Computed values

According to DFT-r2SCAN, NpAcPO2 (space group #63) has a net magnetization of 0.60 μB per atom.
At the DFT-r2SCAN level, Y2Pt3AuGa4 intermetallic (space group #115) shows a mean Bader effective charge Q_B of Y of 1.84 e, a mean Bader effective charge Q_B of Pt of -1.51 e, a mean Bader effective charge Q_B of Au of -0.84 e and a mean Bader effective charge Q_B of Ga of 0.42 e.
According to DFT-r2SCAN, ScTiNi2Sn2 intermetallic (space group #160) has a volume-specific absorption cross-section σ_abs/V of a small sphere in H₂O (400–700 nm) of 11 μm²/μm³ and a volume-specific absorption cross-section σ_abs/V of a small sphere in H₂O (700–1350 nm) of 2.3 μm²/μm³.
According to DFT-r2SCAN, the vanadium platinum nitride V3PtN (space group #221) has a lowest zone-centre optic mode frequency (negative when imaginary) of 151.1 1/cm, an e-ph coupling constant of 0.755 and an electronic MFP λ_e (T = 300 K) of 2.037 nm.
At the DFT-PBEsol level, the point defect P_O in scheelite-type MoCaO4 (1 in 16) (remark: doubtful) shows a computed largest energy gap near the Fermi level of 0.972 eV. In experiments on undoped MoCaO4 (tetragonal scheelite, I41/a), the band gap is 3.79 eV (powder, UV-vis diffuse reflectance).
According to DFT-r2SCAN, the silver copper fluoride AgCuF3 (space group #2) has a stiffness coefficient c45 of -0.3 GPa, a stiffness coefficient c46 of 2.8 GPa and a stiffness coefficient c56 of -0.9 GPa.
At the DFT-r2SCAN level, CdSrB2O5 (space group #15) (at 300 K) shows a cubic-to-harmonic force ratio in percent at classical thermal displacements of 14, a four-phonon percentage of the total scattering rate of heat-carrying phonons of 13 and a wave-like tunneling share of κ_L in percent of 19.
According to r2SCAN with HSE06 band edges, the point defect C_P in CdBeSi2P4 (space group #82) (in the growth that favours it most) has a formation energy ΔE_f with the Fermi level at the center of the bandgap of 1.76 eV.
According to r2SCAN+rVV10, C9H7FO2S (space group #2) has a volume of 10.2 Å3/atom. In the lab, C9H7FO2S (P-1) shows a volume of 11.14 Å³/atom (293 K, diffraction).
According to r2SCAN+rVV10, the nickel iron selenide Ni2FeSe3 (space group #11) has a nearest-neighbour bond length d(Ni–Se) of 2.32 angstrom and a nearest-neighbour bond length d(Fe–Se) of 2.39 angstrom.
According to r2SCAN+rVV10, C16H39NaO6Si3 (space group #146) has a ratio of bulk modulus to shear modulus of 1.81, a longitudinal wave velocity of 3.34 km/s, a v_t of 1.89 km/s, an average sound speed v_avg of 2.10 km/s, a Debye temperature θ_D of 304 K and a theoretical minimum κ_L of 0.94 W/(m K).
At the GW (G0W0@r2SCAN) level, the sodium bismuth hafnium oxide NaBiHf2O6 (space group #44) (+1% uniaxial strain along [001]) shows a computed bandgap of 4.42 eV.